When orthorhombic InS5SbSr2 (Cmc21) is calculated with r²SCAN+rVV10, the ΔHf is -1.42 eV atom⁻¹.

When monoclinic C4NbTi5 (C2/m) is calculated with r2SCAN, the first-neighbor distance r(Ti–C) is 2.10 Å and the first-neighbor distance r(Nb–C) is 2.21 Å.

We ran r2SCAN on orthorhombic PuSi (Pnma) and found that its net spin moment is 2.96 μB/atom. In the lab, it shows a saturation moment per atom of 0.165 μB (saturation magnetisation).

We ran r2SCAN on tetragonal Bi2Hf3Ni4Sb2 (I-42m) and found that its electron band mass is 0.72 m0.